DFT results

Within r2SCAN meta-GGA, the Ca-Y-Fe compound Ca8YFe (space group P-3m1, #164) is found to have a density of 1.98 g/cm³, an energy above competing phases of 15 meV/atom and a cohesive energy of 2.53 eV/atom.

A neutral calcium monovacancy (10-fold site) in γ-Ca3P2O8 (52-atom simulation cell, with respect to the elemental phases) was studied in MACE-MPA-0 (machine-learned potential), where its defect formation energy equals 7.67 eV.

HgSbO3 (space group P-31m) was studied in r2SCAN+rVV10, where its energy of formation equals -1.21 eV/atom.

Within r2SCAN meta-GGA, HgCdTi2O6 (mercury cadmium titanium oxide) (space group Pmn2_1, #31) is found to have a theoretical Kane energy of the transition across the least direct gap of 0.07 eV.

Within BEEF-vdW, CaMgZnN2 (space group P3m1) is found to have an energy of formation of -0.59 eV/atom.

Within r2SCAN meta-GGA, K2PdAs2 (potassium palladium arsenide) (space group Cmcm, #63) (remark: without LO-TO splitting) is found to have a top optical phonon of 287 cm-1.

Within optB88-vdW, the Ca-Tl-Cd compound Ca3Tl2Cd (space group P-3m1, #164) is found to have a bulk modulus of 33 GPa.

Cs2AgAsBr6 (space group Fm-3m, #225) was studied in r2SCAN+rVV10, where its hole mass in the heaviest direction equals 0.37 mₑ, its holes' distance to the next band at their edge equals 0.87 eV, its electrons' least distance to the next band, among the states near their edge equals 2.30 eV, its holes' least distance to the next band, among the states near their edge equals 0.77 eV, its greatest mass of either carrier in any direction equals 0.37 mₑ and its greater of the two carriers' density-of-states masses equals 1.02 mₑ.

Within r2SCAN+D3(BJ), InGaAlP3 (space group P3m1) is found to have a lowest optical phonon at the zone centre (negative if imaginary) of 60.36 cm⁻¹.

BaAu (space group Pm-3m) was studied in DFT (PBE), where its density equals 8.55 g/cm³, its energy above competing phases equals 33 meV/atom, its cohesive energy equals 3.18 eV/atom and its states at Fermi level equals 0.86 per eV per atom.

Within HSEsol, LaYCu2Te4 (lanthanum yttrium copper telluride) (space group C2/m, #12) is found to have a theoretical band gap of 0.14 eV.

Ca2Cu3O5 (space group Cmmm) (double counting: fixed, kelvin: 600) was studied in PBEsol+DMFT at 600 K with a fixed double counting, paramagnetic, where its mass enhancement by DMFT equals 3.5, its electronic heat capacity coefficient γ by DMFT, per formula unit equals 29.3 mJ/(mol K²), its paramagnet's largest lasting local moment along one axis by DMFT equals 0.5 μB and its largest instantaneous local moment along one axis by DMFT equals 0.85 μB.

Rb2CaSnPo4 (space group I-42m, #121) (temperature: 300) was studied in PET-MAD, anharmonic (SCPH), on a structure that the potential relaxed and DFT didn't, where its lowest static frequency in the superlattice at 300 K by SCPH in a learned potential equals -7 cm⁻¹, its static frequency of the softest mode that doubles the cell at 300 K by SCPH in a learned potential equals -7 cm⁻¹, its static frequency of the lowest optical mode at Γ, if it's polar, at 300 K by SCPH in a learned potential equals 31 cm⁻¹, its anharmonicity σ, with zero-point motion, at 300 K by SCPH in a learned potential equals 0.29, its vibrational free energy at 300 K by SCPH in a learned potential equals -89.7 meV per atom and its anharmonicity σ, without zero-point motion, at 300 K by SCPH in a learned potential equals 0.28.

In2AlP2Sb (space group I-4m2, #119) was studied in HSE06@PBE, where its theoretical band gap equals 1.08 eV.

Within anisotropic Eliashberg theory in PBEsol, La3TlO (lanthanum thallium oxide) (space group Pm-3m, #221) is found to have a superconducting temperature by anisotropic Eliashberg theory of 0.0 K.

Within PET-OMat-S (machine-learned potential), hcp Y (space group P63/mmc) is found to have an elastic constant C44 of 18.02 GPa, a Poisson's ratio (Hill average) of 0.275, a longitudinal speed of sound in a polycrystal of 3.636 km/s, a transverse speed of sound in a polycrystal of 2.026 km/s and an elastic Debye temperature of 209.7 K. Measurements on it find a C44 of 24 GPa, a Poisson's ratio of 0.265 (derived from other measured elastic data), a longitudinal speed of sound of 4.3 km/s, a transverse speed of sound of 2.52 km/s and a Debye temperature of 256 K (hexagonal, low-temperature value).

Within DD-r2SCANH with spin-orbit coupling, Rb2AgAsCl6 (space group Fm-3m, #225) is found to have a theoretical band gap of 2.88 eV.

Within PET-OMat-S (machine-learned potential), the La-Cu compound LaCu2 (space group P6/mmm, #191) is found to have a bulk modulus of 68 GPa.

CaTaN2 (calcium tantalum nitride) (space group P6_3/mmc, #194) was studied in r2SCAN meta-GGA, where its volume equals 12.0 Å³/atom.

Within r2SCAN meta-GGA, Fe2Co5Al (space group I4/mmm) is found to have a net moment of 1.80 μB/atom.

Within DFT (PBEsol), ZrSiC2 (space group P3m1, #156) is found to have a lowest optical phonon at the zone centre (negative if imaginary) of 165.5 cm⁻¹.

the Pt-Zn-Sn compound PtZnSn (space group F-43m, #216) was studied in r2SCAN meta-GGA, where its energy of formation equals -0.49 eV/atom.

Within PET-OMat-S (machine-learned potential), Al2SbP (space group P-4m2, #115) is found to have a volume of 25.2 Å³/atom.

Within r2SCAN meta-GGA, Rb2Au3 (space group R-3m) is found to have an energy of formation of -0.26 eV/atom.

Within r2SCAN meta-GGA, YbMg2As2 (space group P-3m1) is found to have a bulk modulus of 57 GPa.

Rb2Se (space group Pnma) (temperature: 300) was studied in Boltzmann equation in r2SCAN, where its mean lattice thermal conductivity at 300 K by the Boltzmann equation in r2SCAN equals 0.49 W/(m K).

Within DFT (PBE), 3R-YCuO2 is found to have a volume of 15.6 Å³/atom.

rock-salt zinc oxide was studied in HSE06 hybrid DFT, where its theoretical band gap equals 2.65 eV. In the lab, ZnO (wurtzite, P63mc) shows a band gap of 3.2 eV.

Within r2SCAN+U+rVV10, Cs2NbVBr6 (cesium niobium vanadium bromide) (space group P-3m1, #164) is found to have a largest atomic moment of 2.61 μB and a magnetisation of 0.22 T.

Within r2SCAN meta-GGA, Li2Mn2Hg13O3 (space group P-1) is found to have a density of 11.34 g/cm³, a cohesive energy of 1.87 eV/atom and a states at Fermi level of 0.25 per eV per atom.

FeNiSeTe (space group P-6m2, #187) (superlattice period 2 + 2) was studied in PET-OMat-S (machine-learned potential), where its energy of formation equals -0.07 eV/atom.

Within r2SCAN+U, BaNiF5 (space group C2/m) is found to have a largest atomic moment of 0.91 μB, a magnetisation of 0.00 T and a lead of parallel spins over the best other order of -61 meV per magnetic atom.